Computed values

- CaZn₂N₂ (P3̄m1): r²SCAN distance to the convex hull 0.0 meV/atom, cohesive energy Ec 3.47 eV per atom, volumetric mass density 5.39 g/cm3
- BaIn₆ (Cmcm): r²SCAN interband imaginary permittivity ε″ at 3 eV 13, interband imaginary permittivity ε″ at 5 eV 3.3
- LiAg2PS4 (I-42m), N on S's site, in the growth that favours it most: r2SCAN with HSE06 band edges (remark: further charges may be stable) formation energy E_f of the defect with charge -1 for a Fermi level at the top of the valence band 3.29 eV
- LiTa3O8 (C2/c): r²SCAN Wulff shape elongation 1.22, flatness of the equilibrium crystal shape 1.1, Wulff area fraction of the main facet family 36 %, average surface energy of the equilibrium crystal shape 1.103 J/m², E_f of a 5 nm nanoparticle -2.937 eV per atom, sphericity Ψ of the equilibrium particle shape 0.92
- Y₄SbAsTe₂ (P2/m): r2SCAN+rVV10 free-carrier plasma energy without interband screening 3.85 eV, minimum unscreened plasma energy over polarizations 3.44 eV, energy of the lowest-lying plasmon 1.45 eV, width of the transparency window above the plasmon 0.00 eV, solar absorptivity of the opaque material 61 %, visible transmittance T_vis at a film thickness of 10 nm 56 %
- La₆ZnSb₂ (P6̄2m): r2SCAN+rVV10 ⟨V_Bader⟩(La) 29.7 Å3, ⟨V_Bader⟩(Zn) 30.8 Å3, ⟨V_Bader⟩(Sb) 41.9 Å3
- Sr₂BiVO₆ (Cmc2₁): r²SCAN calculated band gap of the nonpolar reference structure 2.20 eV
- terbium oxyhydroxide (TbO(OH)) (P2₁/m): r²SCAN (remark: without LO-TO splitting) maximum zone-center phonon frequency (no LO-TO splitting) 3807 1/cm
- zirconium diarsenide (ZrAs₂) (P4/nmm): r²SCAN electronic DOS at the Fermi energy 0.34 per eV per atom
- KHI₂ (R3̄m): GGA-PBEsol lowest optical-branch frequency at the BZ center (negative for an imaginary mode) 39.80 1/cm, direction-averaged optical dielectric constant 2.813, isotropically averaged refractive index n(λ → ∞) 1.677, refractive index difference ne − no 0.398
- Sm₂Zn(SO₄)₂(TeO₃)₂ (P1̄): r²SCAN r.m.s. amplitude of vibration of oxygen parallel to the a axis at 298 K 0.119 Å, root-mean-square displacement of oxygen atoms along b at 298 K 0.114 Å, root-mean-square displacement of oxygen along the c axis at 298 K 0.109 Å
- BeCdSi2As4 (I-4): r²SCAN maximum longitudinal piezoelectric coefficient e33* 0.11 C/m2, largest longitudinal piezoelectric charge coefficient 1.0 pC/N, maximum shear piezoelectric response d_shear 2.6 pC/N, hydrostatic piezoelectric strain coefficient (magnitude) 0.0 pC/N, maximum g33 over all directions 8.8 mV m/N, (k_t²)_max 0.1 %
- Y₂Zr₄Al₃C₃ (C2/c): r²SCAN PDOS(EF) of yttrium 4d orbitals per eV per atom of Y 0.46, PDOS(EF) of zirconium 4d orbitals per eV per atom of Zr 0.54, PDOS(EF) of aluminum 3p orbitals per eV per atom of Al 0.21, PDOS(EF) of carbon 2p orbitals per eV per atom of C 0.086
- AgAlTeSe (I212121), Si on Al's site: r2SCAN+rVV10 with HSE06 band edges (-1/+1) defect level above the top of the valence band 1.71 eV, (-1/+1) defect level below the bottom of the conduction band 0.36 eV
- Ba3Mn2S7 (I4/mmm): r²SCAN principal EFG component Vzz at the Mn site -0.32 ×10²¹ V/m², asymmetry parameter η of the Mn EFG tensor 0.00, abs(CQ) for Mn 2.54 MHz, highest Mn NQR frequency 0.763 MHz
- SnHfSiGeO₇ (P1), -3.6% uniaxial strain along [001], other dimensions held: r²SCAN lowest optical-branch frequency at the BZ center (negative for an imaginary mode) 75.95 1/cm, direction-averaged optical dielectric constant 4.012, isotropically averaged refractive index n(λ → ∞) 2.003
- germanium selenide (GeSe) (Cmc2₁), on the lattice of SiSe: HSE calculated minimum direct energy gap 1.468 eV; vs experiment: unstrained GeSe (orthorhombic layered, Pnma): smallest direct gap 1.21 eV (300 K, photoreflectance)
- Nb₂MoO₆ (P2/c): r2SCAN+U (remark: the magnetic order is undecided) magnetization M 0.0 μB/atom
- EuCO₂Cl (C2/m): r²SCAN closest C–O contact distance 1.27 Å, closest Eu–O contact distance 2.51 Å, closest Eu–Cl contact distance 3.02 Å
- Tm₂NiSn₆ (Cmmm): r²SCAN plasma energy ħω_p 4.7 eV, vF,rms 0.81 ×10⁶ m/s, Allen–Dynes logarithmically averaged phonon energy 12 meV, root-mean-square phonon energy ħω_2 weighted by electron–phonon coupling 14 meV, λ⟨ω²⟩ 57 meV², phonon energy at which the cumulative electron-phonon coupling λ(ω) reaches half its total 13 meV
- K₂GaAs₂ (P2₁/c): r2SCAN+rVV10 shifted to the HSE06 gap n(0) 2.52, clamped-ion dielectric permittivity ε(∞) 6.35, real part of the complex refractive index at 589 nm 3.01, birefringence in the long-wavelength limit 0.691, optical anisotropy Δn (589 nm) 1.239, direct absorption onset at α = 1 μm⁻¹ 1.91 eV
- Fr₂NbSeBr₅ (I4mm), (100) face, 7.6 Å film: HSE surface IP 6.7 eV
- CoNiGeSi (Pmc21): GGA-PBEsol compression modulus 182 GPa
- amorphous In15Se66S19: r2SCAN+rVV10 (remark: a learned potential made the glass; this method failed its lab check; its conductivities tend to be low) Allen-Feldman thermal conductivity at 100 K 0.134 W/mK, Allen-Feldman thermal conductivity at 150 K 0.141 W/mK, Allen-Feldman thermal conductivity at 200 K 0.144 W/mK, Allen-Feldman thermal conductivity at 250 K 0.145 W/mK, Allen-Feldman thermal conductivity at 400 K 0.147 W/mK, Allen-Feldman thermal conductivity at 500 K 0.147 W/mK
- Fd-3m ZnGa2O4(100) on I-42d ZnSnAs2(100): r2SCAN+rVV10 with HSE06 band edges valence-band offset (ZnGa₂O₄ minus ZnSnAs₂) -2.95 eV, conduction-band offset (ZnGa₂O₄ minus ZnSnAs₂) 0.82 eV
- IrPS (P213), S vacancy: HSE (+1/+2) defect level above the top of the valence band 0.78 eV, (+1/+2) defect level below the bottom of the conduction band 1.93 eV, (0/+1) defect level above the top of the valence band 0.90 eV, (0/+1) defect level below the bottom of the conduction band 1.81 eV, (-1/0) defect level above the top of the valence band 2.14 eV, (-1/0) defect level below the bottom of the conduction band 0.58 eV
- C₁₄H₉Cl₂NO₅ (P1̄): r2SCAN+rVV10 heat of formation -0.2 eV per atom
- TaAs(101) [I4₁md] on a PtSe₂(0001) [P3̄m1] substrate: r2SCAN+rVV10 W_sep 1.06 J/m², shortest interfacial contact distance 2.56 Å, Φ(TaAs) − Φ(PtSe₂) -0.21 eV
- Zr₂CrN (R3̄m): r2SCAN+rVV10 heat of formation -0.8 eV per atom
- Sc₂N (P6₃mc), +3.6% biaxial strain in the (11-20) plane, other dimensions held: LDA mean density of states in a window of roughly ±0.2 eV centred on EF 0.982 states/eV per atom, energy difference ΔE with respect to the unstrained lattice 30.20 meV/atom, mean in-plane stress (negative in compression) 7.931 GPa
- SrNiF6 (R-3m), Nd on Sr's site: r2SCAN with HSE06 band edges (remark: further charges may be stable; 4f levels left out) (0/+1) defect level above the top of the valence band 2.29 eV, (0/+1) defect level below the bottom of the conduction band 1.64 eV
- zinc-blende aluminum arsenide, C replacing As neighboring Be replacing Al (C_As–Be_Al): HSE (remark: Be_Al–C_As(0) may not be converged) spin magnetic moment in the 0 charge state 0 Bohr magnetons